Simulation summary

- AlB2-type MgB2, spin-orbit: if heavy: r2SCAN with the coupling to phonons Sommerfeld coefficient γ in r2SCAN, with any correction for spin-orbit coupling 2.56 mJ/(mol K²); vs observed: Sommerfeld coefficient = 2.529 mJ/(mol K²) (polycrystal, specific heat)
- B2 LaMg [Pm-3m, #221]: r2SCAN with the coupling to phonons Sommerfeld coefficient γ in r2SCAN, with any correction for spin-orbit coupling 8.70 mJ/(mol K²); vs observed: Sommerfeld coefficient = 6.8 mJ/(mol K²) (specific heat)
- Ti3SiC2 [P63/mmc, #194]: r2SCAN with the coupling to phonons Sommerfeld coefficient γ in r2SCAN, with any correction for spin-orbit coupling 7.14 mJ/(mol K²); vs observed: Sommerfeld coefficient = 6.42 mJ/(mol K²) (MAX phase, low-temperature heat capacity)
- Pd2Si [I4/mmm, #139]: r2SCAN with the coupling to phonons Sommerfeld coefficient γ in r2SCAN, with any correction for spin-orbit coupling 2.86 mJ/(mol K²); vs observed: Pd2Si (P-62m): Sommerfeld coefficient = 1.659 mJ/(mol K²) (low-temperature specific heat)
- W2B [I4/m]: Eliashberg theory (on r2SCAN's linear response, with PBEsol's spin-orbit correction) Sommerfeld coefficient γ in r2SCAN, with any correction for spin-orbit coupling 5.85 mJ/(mol K²), superconducting temperature by anisotropic Eliashberg theory in r2SCAN, with any correction for spin-orbit coupling 5.2 K, electron-phonon coupling λ 0.66, superconducting temperature by isotropic Eliashberg theory 4.8 K, spread of the superconducting gap over the Fermi surface in r2SCAN, with any correction for spin-orbit coupling 29 %, London penetration depth without defects in r2SCAN, with any correction for spin-orbit coupling 52 nm; vs observed: W2B (I4/mcm): superconducting temperature = 3.1 K; W2B (I4/mcm): Sommerfeld coefficient = 5.19 mJ/(mol K²)
- delta-HfN: Eliashberg theory (on r2SCAN's linear response, with PBEsol's spin-orbit correction) Sommerfeld coefficient γ in r2SCAN, with any correction for spin-orbit coupling 2.75 mJ/(mol K²), superconducting temperature by anisotropic Eliashberg theory in r2SCAN, with any correction for spin-orbit coupling 14.0 K, electron-phonon coupling λ 0.97, superconducting temperature by isotropic Eliashberg theory 13.3 K, spread of the superconducting gap over the Fermi surface in r2SCAN, with any correction for spin-orbit coupling 49 %, London penetration depth without defects in r2SCAN, with any correction for spin-orbit coupling 30 nm; vs observed: Sommerfeld coefficient = 2.72 mJ/(mol K²) (nearly stoichiometric composition), superconducting temperature = 6.6 K (cubic, combustion-synthesized powder)
- cubic ZrN, spin-orbit: if heavy: r2SCAN with the coupling to phonons Sommerfeld coefficient γ in r2SCAN, with any correction for spin-orbit coupling 2.82 mJ/(mol K²); vs observed: Sommerfeld coefficient = 2.66 mJ/(mol K²) (nearly stoichiometric composition)
- SrAuSi3 [I4mm, #107]: Eliashberg theory (on r2SCAN's linear response, with PBEsol's spin-orbit correction) Sommerfeld coefficient γ in r2SCAN, with any correction for spin-orbit coupling 4.27 mJ/(mol K²), superconducting temperature by anisotropic Eliashberg theory in r2SCAN, with any correction for spin-orbit coupling 1.3 K, electron-phonon coupling λ 0.49, superconducting temperature by isotropic Eliashberg theory 1.2 K, London penetration depth without defects in r2SCAN, with any correction for spin-orbit coupling 49 nm, coherence length without defects in r2SCAN, with any correction for spin-orbit coupling 659 nm; vs observed: Sommerfeld coefficient = 6 mJ/(mol K²) (BaNiSn3 type, polycrystal, specific heat), superconducting temperature = 1.54 K (by magnetisation and transport measurements, on a polycrystal)
- L12 ZrAl3 [Pm-3m, #221], spin-orbit: if heavy: r2SCAN with the coupling to phonons Sommerfeld coefficient γ in r2SCAN, with any correction for spin-orbit coupling 5.30 mJ/(mol K²); vs observed: ZrAl3 (tetragonal, I4/mmm): Sommerfeld coefficient = 2.7 mJ/(mol K²)
- rock-salt TiC: r2SCAN with the coupling to phonons Sommerfeld coefficient γ in r2SCAN, with any correction for spin-orbit coupling 0.71 mJ/(mol K²); vs observed: Sommerfeld coefficient = 0.51 mJ/(mol K²) (B1 (NaCl type))
- AuCu3-type LaPd3: r2SCAN with the coupling to phonons Sommerfeld coefficient γ in r2SCAN, with any correction for spin-orbit coupling 2.46 mJ/(mol K²); vs observed: Sommerfeld coefficient = 1.674 mJ/(mol K²) (AuCu3 type, fit including spin-fluctuation T^2 ln T term, low-temperature heat capacity)
- Ti [R-3m, #166], spin-orbit: if heavy: r2SCAN with the coupling to phonons Sommerfeld coefficient γ in r2SCAN, with any correction for spin-orbit coupling 5.17 mJ/(mol K²); vs observed: Ti (P63/mmc): Sommerfeld coefficient = 3.4 mJ/(mol K²) (low-temperature calorimetry)
- VSi2 [Ccce, #68], spin-orbit: if heavy: r2SCAN with the coupling to phonons Sommerfeld coefficient γ in r2SCAN, with any correction for spin-orbit coupling 5.81 mJ/(mol K²); vs observed: VSi2 (P6222): Sommerfeld coefficient = 6.06 mJ/(mol K²) (low-temperature specific heat)
- rock-salt TaC [Fm-3m, #225]: Eliashberg theory (on r2SCAN's linear response, with PBEsol's spin-orbit correction) Sommerfeld coefficient γ in r2SCAN, with any correction for spin-orbit coupling 2.80 mJ/(mol K²), superconducting temperature by anisotropic Eliashberg theory in r2SCAN, with any correction for spin-orbit coupling 12.1 K, electron-phonon coupling λ 0.98, superconducting temperature by isotropic Eliashberg theory in r2SCAN, with any correction for spin-orbit coupling 11.9 K, spread of the superconducting gap over the Fermi surface in r2SCAN, with any correction for spin-orbit coupling 25 %, London penetration depth without defects in r2SCAN, with any correction for spin-orbit coupling 33 nm; vs observed: Sommerfeld coefficient = 3.1 mJ/(mol K²) (from the normal state's heat capacity, on a pressed powder), electron–phonon coupling constant = 0.65 (rock salt, powder, by McMillan's formula, specific heat and Tc with McMillan formula)
- Ta [Im-3m]: Eliashberg theory (on r2SCAN's linear response, with PBEsol's spin-orbit correction) Sommerfeld coefficient γ in r2SCAN, with any correction for spin-orbit coupling 5.96 mJ/(mol K²), superconducting temperature by anisotropic Eliashberg theory in r2SCAN, with any correction for spin-orbit coupling 8.9 K, electron-phonon coupling λ 1.02, superconducting temperature by isotropic Eliashberg theory 8.6 K, spread of the superconducting gap over the Fermi surface in r2SCAN, with any correction for spin-orbit coupling 27 %, London penetration depth without defects in r2SCAN, with any correction for spin-orbit coupling 32 nm; vs observed: Sommerfeld coefficient = 5.9 mJ/(mol K²) (bcc), electron–phonon coupling constant = 0.69 (empirical, from tunnelling or Tc measurements), superconducting temperature = 4.48 K (bcc)
- C40 TaSi2: Eliashberg theory (on r2SCAN's linear response, with PBEsol's spin-orbit correction) Sommerfeld coefficient γ in r2SCAN, with any correction for spin-orbit coupling 3.15 mJ/(mol K²), superconducting temperature by anisotropic Eliashberg theory in r2SCAN, with any correction for spin-orbit coupling 0.5 K, electron-phonon coupling λ 0.40, superconducting temperature by isotropic Eliashberg theory 0.4 K, London penetration depth without defects in r2SCAN, with any correction for spin-orbit coupling 64 nm, coherence length without defects in r2SCAN, with any correction for spin-orbit coupling 1100 nm; vs observed: Sommerfeld coefficient = 3.21 mJ/(mol K²) (low-temperature specific heat), superconducting temperature = 0.35 K (on a single crystal)